## BaCa2LaCo [P4/mmm, tetragonal]
DFT (r2SCAN) results
ρλ product along the least favorable axis: 115 ×10⁻¹⁶ Ω m²
current spin polarization: -33 %

## wurtzite zinc sulfide, phosphorus at the sulfur position, in the growth that favours it most
r2SCAN with HSE06 band edges results
midgap formation energy: 0.58 eV

## Sc2MnCo3 [P63/mmc, hexagonal]
DFT (r2SCAN) results
stiffness coefficient c11: 215 GPa
stiffness coefficient c12: 106 GPa
stiffness coefficient c13: 69.2 GPa
stiffness coefficient c33: 184 GPa
stiffness coefficient c44: 24.1 GPa

## LaNiAu [P21/c, monoclinic]
DFT (r2SCAN) results
orbital-resolved DOS at E_F for La 5d (eV⁻¹ per La atom): 0.72
orbital-resolved DOS at E_F for La 4f (eV⁻¹ per La atom): 0.084
orbital-resolved DOS at E_F for Ni 3d (eV⁻¹ per Ni atom): 0.46
orbital-resolved DOS at E_F for Au 5d (eV⁻¹ per Au atom): 0.060

## CaTi3O(PO4)3 [P21/m]
hybrid DFT (HSE06) results
calculated E_g^dir: 2.26 eV

## YFeCoSi2 [I-4m2, tetragonal]
DFT (r2SCAN) results
DOS(E_F): 0.42 per eV per atom

## Co2SiO4 [Pnma]
r2SCAN+U and HSE06 results
static dielectric constant κ: 8.1

## ZrIn2Ga [I4/mmm, tetragonal]
hybrid DFT (HSE06) results
remark: without LO-TO splitting
ω_max(Γ): 194 cm-1

## Rb2MgPu3O12 [P-1]
r2SCAN+U results
oxygen 2p occupation number per atom: 4.5
occupied O 2p band center relative to the valence band maximum: -2.69 eV

## GaAl3N4 [C2/m, monoclinic]
hybrid DFT (HSE06) results
calculated direct gap E_g,dir: 4.907 eV
measured: Al0.75Ga0.25N (alloy, wurtzite, P63mc): band gap 5.25 eV (film, 300 K, deep-UV photoluminescence)

## C6H7ClIN [Pca21, orthorhombic]
r2SCAN+rVV10 results
iodine 5p occupation number per atom: 4.9
occupied I 5p band center relative to the valence band maximum: -1.11 eV
chlorine 3p occupation number per atom: 5.7
occupied Cl 3p band center relative to the valence band maximum: -1.29 eV

## juangodoyite Na2Cu(CO3)2
r2SCAN+rVV10 results
B_0: 55 GPa

## Hf2Zr3In3 [P63/mcm, hexagonal], no spin
DFT (r2SCAN) results
formation enthalpy: -0.29 eV/atom

## amorphous SiO2/HfO2 with an oxide layer of 75% Al and 25% Ti
DFT (r2SCAN) results
remark: a learned potential made the glass
shift in threshold voltage: 0.167 V
extra thickness: 2.10 Å
excess energy per cation over the crystalline oxide: 0.366 eV

## MoNb2W3 [P4/mmm, tetragonal]
PBEsol+DMFT results
maximum dynamically screened moment of a d shell in the paramagnetic state: 0.037 μ_B
instantaneous d-shell moment (maximum over sites): 1.719 μ_B
quasiparticle mass enhancement: 1.032

## Rb2AcNpO6 [Fm-3m, cubic]
DFT (r2SCAN) results
neptunium 6d occupation number per atom: 1.8
occupied Np 6d band center relative to the valence band maximum: -2.99 eV
neptunium 5f occupation number per atom: 3.5
occupied Np 5f band center relative to the valence band maximum: -1.99 eV
oxygen 2p occupation number per atom: 4.6
occupied O 2p band center relative to the valence band maximum: -1.80 eV

## Cu2GaAlSe4 [I-4, tetragonal], n-type carriers
r2SCAN + SOC results
Seebeck coefficient α for a doping density of 1e+18/cm³ at 300 K: -233 μV/K
Seebeck coefficient α for a doping density of 1e+19/cm³ at 300 K: -83 μV/K
Seebeck coefficient α for a doping density of 1e+20/cm³ at 300 K: -27 μV/K

## ZnAl4As4Se [R3m]
DFT (r2SCAN) results
energy above the convex hull: 4 meV/atom
atomisation energy per atom: 3.65 eV/atom
theoretical density: 4.01 g/cc

## InSbS3Se [P1]
hybrid DFT (HSE06) results
θ_D from elastic constants: 152.8 K

## RhTe2–ML Bi2Se3 interface
r2SCAN+rVV10 results
unrelaxed W_sep: 0.319 J m-2
interfacial spacing: 3.145 Å
work function Φ of the contact: 5.194 eV

## Gd2MoO6 [P212121]
DFT (r2SCAN) results
B_0: 137 GPa

## HgBiSb [C2/m, monoclinic]
r2SCAN+rVV10 results
color coordinate L*: 96
CIELAB a*: -1
b*: 3
CIE 1976 a,b chroma: 4

## MgRhSi3 [Imm2]
DFT (r2SCAN) results
plasma frequency: 4.21 eV
rms band velocity at the Fermi level: 6.75 ×10⁵ m/s
figure of merit ρ_0λ: 19.6 ×10⁻¹⁶ Ω m²
lowest Drude plasma frequency: 3.82 eV
ħω_p (max): 4.83 eV
ρλ along the most favorable axis: 14.8 ×10⁻¹⁶ Ω m²

## K4CdP2 [R-3m, rhombohedral]
r2SCAN+rVV10 and r2SCAN results
strongest IR peak position: 349 cm-1
intensity of the strongest infrared line: 583 km/mol
IR intensity summed over all modes: 1303 km/mol
highest polar LO phonon frequency: 380 cm-1

## monoclinic strontium chromate
hybrid DFT (HSE06) results
calculated band-gap energy: 4.28 eV
measured: band gap 2.44 eV (powder, UV-visible diffuse reflectance)

## Cs3InBi2 [Ibam]
PBEsol, with HSE06's band energies results
τ_m (holes): 7 fs
magnitude of the thermoelectric power α for hole doping of 10¹⁸ cm⁻³ within that model: 600 μV/K
density of states effective mass m*_d of holes from HSE06 bands: 2.90 m_e
μ(m*_DOS/m_0)^(3/2) for holes: 49 cm²/Vs

## Ba2MgMoO6 [Fm-3m, cubic], at 300 K
DFT (r2SCAN) results
cubic force at classical thermal amplitudes (% of harmonic): 15
percentage of the inverse lifetime of heat-carrying phonons due to four-phonon collisions: 6
percentage contribution of tunneling to thermal conductivity: 4

## Zr9SiTe15 [P3m1], (0001) surface
DFT (r2SCAN) results
γ_surf: 0.06 J m-2

## hafnium oxysulfide [P4/nmm, tetragonal]
DFT (r2SCAN) results
energy above the convex hull: 56 meV/atom
atomisation energy per atom: 6.80 eV/atom
theoretical density: 9.30 g/cc
energy of formation including the spin-orbit interaction: -2.744 eV/atom

## ScAl3N4 [Cm], Mg on Sc's site
DD-RSH-CAM results
(1+/0) donor level above the valence band: 0.43 eV
(1+/0) donor level below the conduction band: 5.21 eV
(0/1-) acceptor level above the valence band: 1.50 eV
(0/1-) acceptor level below the conduction band: 4.14 eV

## cyclohexasulfur (sulfur)
HSE06+BSE results
lowest direct exciton binding energy: 1.063 eV
lowest dipole-allowed exciton energy: 3.070 eV

## Ta4C3N [Pm-3m, cubic], (210) slab, top layer TaN (out of Ta2CN), then Ta2C2
DFT (r2SCAN) results
E_vac − E_F: 3.39 eV